Simulation summary

| Formula | Space group | Functional | Remark | Result | observed |
|---|---|---|---|---|---|
| MoWTeSeS2 | P3m1 | r2SCAN+rVV10 | - | energy above hull 95 meV/atom; cohesive energy 4.92 eV/atom; states at Fermi level 0.05 per eV per atom; unenhanced Sommerfeld coefficient 0.72 mJ/(mol K²); density 7.46 g/cm³; formation energy with spin-orbit coupling -0.614 eV/atom | - |
| Rh2NbMg | I4/mmm | r2SCAN | - | energy above hull 13 meV/atom; cohesive energy 5.31 eV/atom; states at Fermi level 0.36 per eV per atom; unenhanced Sommerfeld coefficient 3.40 mJ/(mol K²); density 8.77 g/cm³ | - |
| AgTa4S8 | P63/mmc | r2SCAN | - | energy above hull 0.0 meV/atom; cohesive energy 5.61 eV/atom; states at Fermi level 0.40 per eV per atom; unenhanced Sommerfeld coefficient 12.3 mJ/(mol K²); density 6.96 g/cm³; formation energy with spin-orbit coupling -1.120 eV/atom | - |
| InNbTa2 | P4/mmm | r2SCAN | - | energy above hull 44 meV/atom; cohesive energy 6.20 eV/atom; states at Fermi level 0.48 per eV per atom; unenhanced Sommerfeld coefficient 4.52 mJ/(mol K²); density 12.59 g/cm³; formation energy with spin-orbit coupling -0.023 eV/atom | - |
| EuB2C2 | I4/mcm | r2SCAN | - | energy above hull 0.0 meV/atom; cohesive energy 6.42 eV/atom; states at Fermi level 0.21 per eV per atom; unenhanced Sommerfeld coefficient 2.50 mJ/(mol K²); density 5.90 g/cm³ | - |
| cadmium tin arsenide (CdSnAs2) | P-4m2 | r2SCAN+rVV10 | - | energy above hull 24 meV/atom; cohesive energy 2.89 eV/atom; states at Fermi level 0.013 per eV per atom; unenhanced Sommerfeld coefficient 0.12 mJ/(mol K²); density 5.66 g/cm³; formation energy with spin-orbit coupling -0.156 eV/atom | CdSnAs2 (I-42d): formation enthalpy -60.7 kJ/mol; CdSnAs2 (chalcopyrite, I-42d): density 5.72 g/cm³ |
| ZnPt6Pd5 | Immm | r2SCAN | - | energy above hull 7 meV/atom; cohesive energy 4.82 eV/atom; states at Fermi level 1.47 per eV per atom; unenhanced Sommerfeld coefficient 41.5 mJ/(mol K²); density 16.38 g/cm³; formation energy with spin-orbit coupling -0.149 eV/atom | - |
| GaSc6Si2 | Immm | r2SCAN | - | energy above hull 36 meV/atom; cohesive energy 4.66 eV/atom; states at Fermi level 0.59 per eV per atom; unenhanced Sommerfeld coefficient 12.51 mJ/(mol K²); density 3.56 g/cm³ | - |
| PtPd6Mg2 | P42/mnm | r2SCAN | - | energy above hull 4 meV/atom; cohesive energy 4.19 eV/atom; states at Fermi level 0.87 per eV per atom; unenhanced Sommerfeld coefficient 18.45 mJ/(mol K²); density 10.72 g/cm³; formation energy with spin-orbit coupling -0.437 eV/atom | - |
| Zn2YSi2 | I4/mmm | r2SCAN | - | energy above hull 95 meV/atom; cohesive energy 3.64 eV/atom; states at Fermi level 0.32 per eV per atom; unenhanced Sommerfeld coefficient 3.75 mJ/(mol K²); density 5.29 g/cm³ | - |
| Ag2NiCoLa6 | R-3 | r2SCAN | - | energy above hull 86 meV/atom; cohesive energy 3.98 eV/atom; states at Fermi level 1.06 per eV per atom; unenhanced Sommerfeld coefficient 25.0 mJ/(mol K²); density 6.52 g/cm³ | - |
| Ir2TbSi2 | I4/mmm | r2SCAN | 4f levels left out | energy above hull 0.0 meV/atom; states at Fermi level 0.36 per eV per atom; unenhanced Sommerfeld coefficient 4.30 mJ/(mol K²); density 12.13 g/cm³; formation energy with spin-orbit coupling -1.168 eV/atom | - |
| Al9Pd3Sr2 | C2/c | r2SCAN | - | energy above hull 3 meV/atom; cohesive energy 4.04 eV/atom; states at Fermi level 0.18 per eV per atom; unenhanced Sommerfeld coefficient 5.9 mJ/(mol K²); density 4.86 g/cm³ | - |
| SrEuN4 | C2 | r2SCAN | - | energy above hull 10 meV/atom; cohesive energy 4.58 eV/atom; states at Fermi level 0.43 per eV per atom; unenhanced Sommerfeld coefficient 6.12 mJ/(mol K²); density 5.63 g/cm³ | - |
| HfCo3Al2 | P4/mmm | r2SCAN | - | energy above hull 118 meV/atom; cohesive energy 5.05 eV/atom; states at Fermi level 0.29 per eV per atom; unenhanced Sommerfeld coefficient 4.14 mJ/(mol K²); density 8.72 g/cm³; formation energy with spin-orbit coupling -0.434 eV/atom | - |
| Pd2Sc6S | P21/c | r2SCAN | - | energy above hull 77 meV/atom; cohesive energy 4.76 eV/atom; states at Fermi level 0.94 per eV per atom; unenhanced Sommerfeld coefficient 19.89 mJ/(mol K²); density 4.49 g/cm³ | - |
| PtTaTi2 | Ama2 | r2SCAN | - | energy above hull 0.0 meV/atom; cohesive energy 6.40 eV/atom; states at Fermi level 0.70 per eV per atom; unenhanced Sommerfeld coefficient 6.64 mJ/(mol K²); density 12.05 g/cm³; formation energy with spin-orbit coupling -0.659 eV/atom | - |
| CuNi4 | Immm | r2SCAN | - | energy above hull 35 meV/atom; cohesive energy 4.47 eV/atom; states at Fermi level 0.99 per eV per atom; unenhanced Sommerfeld coefficient 11.65 mJ/(mol K²); density 9.29 g/cm³ | - |
| AlAu2MgBa | I-4m2 | r2SCAN | - | energy above hull 18 meV/atom; cohesive energy 3.49 eV/atom; states at Fermi level 0.47 per eV per atom; unenhanced Sommerfeld coefficient 5.55 mJ/(mol K²); density 8.03 g/cm³; formation energy with spin-orbit coupling -0.673 eV/atom | - |
| CuNiLa3 | C2/m | r2SCAN | - | energy above hull 47 meV/atom; cohesive energy 4.22 eV/atom; states at Fermi level 0.95 per eV per atom; unenhanced Sommerfeld coefficient 11.25 mJ/(mol K²); density 6.61 g/cm³ | - |
| CuRhMgSc | F-43m | r2SCAN | - | energy above hull 98 meV/atom; cohesive energy 4.26 eV/atom; states at Fermi level 0.66 per eV per atom; unenhanced Sommerfeld coefficient 6.24 mJ/(mol K²); density 6.17 g/cm³ | - |
| VCr2O6 | Pbcn | r2SCAN+U | - | energy above hull 48 meV/atom; states at Fermi level 0.08 per eV per atom; unenhanced Sommerfeld coefficient 1.62 mJ/(mol K²); density 4.85 g/cm³ | - |
| GaY5Te5 | C2/m | r2SCAN+rVV10 | - | energy above hull 36 meV/atom; cohesive energy 4.89 eV/atom; states at Fermi level 0.11 per eV per atom; unenhanced Sommerfeld coefficient 2.9 mJ/(mol K²); density 5.62 g/cm³; formation energy with spin-orbit coupling -1.497 eV/atom | - |
| Sn6Au2AgPt | P21/c | r2SCAN | - | energy above hull 86 meV/atom; cohesive energy 3.60 eV/atom; states at Fermi level 0.36 per eV per atom; unenhanced Sommerfeld coefficient 8.5 mJ/(mol K²); density 9.93 g/cm³; formation energy with spin-orbit coupling -0.098 eV/atom | - |
| BiSn3 | Immm | r2SCAN+rVV10 | - | energy above hull 98 meV/atom; cohesive energy 3.14 eV/atom; states at Fermi level 0.47 per eV per atom; unenhanced Sommerfeld coefficient 4.44 mJ/(mol K²); density 8.19 g/cm³; formation energy with spin-orbit coupling 0.108 eV/atom | - |
| AgFeSrP | P4/nmm | r2SCAN | - | energy above hull 109 meV/atom; cohesive energy 3.74 eV/atom; states at Fermi level 0.34 per eV per atom; unenhanced Sommerfeld coefficient 3.20 mJ/(mol K²); density 5.62 g/cm³ | - |
| Ba8Ag2Au3 | Cmmm | r2SCAN | - | energy above hull 40 meV/atom; cohesive energy 2.92 eV/atom; states at Fermi level 0.87 per eV per atom; unenhanced Sommerfeld coefficient 26.6 mJ/(mol K²); density 6.05 g/cm³; formation energy with spin-orbit coupling -0.432 eV/atom | - |
| ordered Zr0.5Ti0.5Co | P4/mmm | r2SCAN | - | energy above hull 33 meV/atom; cohesive energy 5.29 eV/atom; states at Fermi level 0.57 per eV per atom; unenhanced Sommerfeld coefficient 2.70 mJ/(mol K²); density 7.16 g/cm³ | - |
| Co6Zr2C | Fm-3m | r2SCAN | - | energy above hull 175 meV/atom; cohesive energy 5.41 eV/atom; states at Fermi level 0.29 per eV per atom; unenhanced Sommerfeld coefficient 6.21 mJ/(mol K²); density 8.71 g/cm³ | - |
| Nb4InC2Bi | P-6m2 | r2SCAN | - | energy above hull 102 meV/atom; cohesive energy 6.09 eV/atom; states at Fermi level 0.42 per eV per atom; unenhanced Sommerfeld coefficient 7.92 mJ/(mol K²); density 9.16 g/cm³; formation energy with spin-orbit coupling -0.373 eV/atom | - |
| RhNi2Sc | P4/mmm | r2SCAN | - | energy above hull 60 meV/atom; cohesive energy 5.17 eV/atom; states at Fermi level 0.70 per eV per atom; unenhanced Sommerfeld coefficient 6.60 mJ/(mol K²); density 8.27 g/cm³ | - |
| cerium antimonide (CeSb) | Fm-3m | r2SCAN+rVV10 | - | energy above hull 0.0 meV/atom; cohesive energy 4.93 eV/atom; states at Fermi level 0.45 per eV per atom; unenhanced Sommerfeld coefficient 2.12 mJ/(mol K²); density 6.48 g/cm³; formation energy with spin-orbit coupling -1.364 eV/atom | Sommerfeld coefficient 13 mJ/(mol K²) (in 10 T magnetic field, estimated from 2-5 K data, specific heat), formation enthalpy -252 kJ/mol (calorimetry) |